Compound  Symmetry  Case  Theory  Remark  Result  experiment
AlScN2  P3m1, #156  -  PBE  -  volume 12.6 Å³/atom  -
SnGeTe2  -  sheet  LDA (VWN)  -  computed band gap 0.71 eV  -
BaSb2O6  P-31m, #162  -  HSE06  -  formation energy -1.93 eV/atom  -
rutile SnO2  P42/mnm  started as Pnnm  BLYP  -  volume 13.0 Å³/atom  volume = 11.92 Å³/atom (diffraction)
NiPu  Cmcm, #63  -  r2SCAN  -  largest atomic moment 4.84 μB; magnetisation 1.65 T; size of the spin polarisation at Fermi level 71 %  -
VSc  Pm-3m  -  PBE  not the ground state  density of states within about 0.2 eV of the Fermi level 1.182 states/eV per atom; mean Fermi velocity 2.668 10⁵ m/s; spin polarisation near the Fermi level 15.62 %; largest spin moment on one atom 2.124 μB  -
NiHf2P  P21/m, #11  -  r2SCAN  -  density 11.53 g/cm³; energy above competing phases -54 meV/atom; cohesive energy 6.23 eV/atom; states at Fermi level 0.51 per eV per atom  -
EuO2H2  P-3m1, #164  -  r2SCAN  -  density 4.89 g/cm³; energy above competing phases 19 meV/atom; cohesive energy 4.41 eV/atom; states at Fermi level 0.32 per eV per atom  -
PdSiGe  I-4m2, #119  at the lattice parameters of PdPtGe  WC  -  density of states within about 0.2 eV of the Fermi level 0.391 states/eV per atom; mean Fermi velocity 6.311 10⁵ m/s  -
Nb2Ta3ZrN3  Cm, #8  -  PBE  -  magnetic moment 0.00 μB/atom  -
PdBa2Te2  Ibam, #72  -  PBE  -  energy above competing phases 97 meV/atom  -
elpasolite ScNaCs2Cl6  -  -  r2SCAN+rVV10  -  highest vibration at Γ, without the longitudinal shift 304 cm⁻¹; strongest Raman line between 120 and 400 cm⁻¹ 147 cm⁻¹; scattering efficiency of the strongest Raman line between 120 and 400 cm⁻¹ 115.1 10⁻⁹ per cm and steradian; scattering efficiency of all the Raman lines between 120 and 400 cm⁻¹, longitudinal ones aside 171.6 10⁻⁹ per cm and steradian; share of the strongest Raman line between 120 and 400 cm⁻¹ in the spectrum's area 61 %  highest zone-centre phonon = 294 cm⁻¹ (Raman spectroscopy)
ZrThN2  R-3m, #166  -  r2SCAN+rVV10  -  least plasma energy over polarisations 5.36 eV; share of sunlight that a flat surface absorbs 26 %; plasmonic quality −ε1/ε2 at 633 nm 2.99; reflectance at 633 nm 85 %  -
TiZr5O2  Pmm2, #25  -  PBEsol  -  computed band gap 0.00 eV  -
AlAsO4  P2/c, #13  -  r2SCAN  -  volume 8.8 Å³/atom  AlAsO4 (P3121): volume = 13.66 Å³/atom (diffraction)
SiNI  Pca21, #29  -  r2SCAN+rVV10  -  density 4.44 g/cm³; energy above competing phases 86 meV/atom; cohesive energy 4.55 eV/atom  -
Ga3Ru2  I4/mmm, #139  spin-restricted  r2SCAN  -  density 9.91 g/cm³; cohesive energy 4.57 eV/atom; states at Fermi level 0.376 per eV per atom  -
PbBr2  P3m1, #156  sheet, 4L  r2SCAN+rVV10  -  cleavage energy 0.18 J/m2  -
LiPd4H4  I4/m  -  r2SCAN  -  volume 9.4 Å³/atom  -
NaF3  R-3m, #166  -  r2SCAN  -  density 2.18 g/cm³; cohesive energy 2.39 eV/atom  -
ScInN2  P-4m2, #115  at the lattice parameters of InGaN2  PBEsol  -  mean distance to the nearest neighbour 2.035 Å; mean distance from the Sc site to its 4 nearest neighbours 2.018 Å  -
HgLu3C  Pm-3m, #221  -  r2SCAN  -  density 11.53 g/cm³; energy above competing phases -49 meV/atom; cohesive energy 4.76 eV/atom; states at Fermi level 0.71 per eV per atom  -
Fe2SeI4  C2  -  PBE  -  computed least direct gap 0.88 eV  -
K2Co2Te2Cl  Cmmm  -  r2SCAN+rVV10  -  formation energy -0.89 eV/atom  -
In4Ca3N3  I4/mmm, #139  -  r2SCAN+rVV10  -  magnetic moment 0.00 μB/atom  -
CdMgGe2O6  R3, #146  -  PET-MAD-S 1.6 (machine-learned potential)  -  shear modulus (Hill average) 81.00 GPa; Young's modulus (Hill average) 210.3 GPa; elastic constant C11 354.5 GPa; elastic constant C12 150.6 GPa; elastic constant C13 84.74 GPa; elastic constant C33 253.6 GPa  -
NbLi7O4F4  Fmm2, #42  -  HSE06  -  volume 8.5 Å³/atom  -
zinc-blende BP  F-43m  +2.4% biaxial strain in the (001) plane  WC  -  electron effective mass 0.30 m_e  unstrained BP (zincblende, F-43m): electron mass = 0.67 m_e (300 K)
RhLi2H2  I4/mmm, #139  -  r2SCAN  -  density 4.39 g/cm³; energy above competing phases 31 meV/atom; states at Fermi level 0.22 per eV per atom  -
In2Mg2Sr  I4/mmm, #139  -  r2SCAN  -  resistivity at 300 K of a square wire 8 nm wide in r2SCAN 34.5 μΩ cm  -
ZnMgTe2  P3m1, #156  -  PBEsol  -  elastic constant C33 77.45 GPa; elastic constant C44 12.13 GPa; Poisson's ratio (Hill average) 0.335; longitudinal speed of sound in a polycrystal 3.653 km/s; transverse speed of sound in a polycrystal 1.819 km/s; elastic Debye temperature 194.2 K  -
NaN3  R-3m  started as R-3m  PET-OMat-S (machine-learned potential)  -  lowest optical phonon at the zone centre (negative if imaginary) 120.3 cm⁻¹  -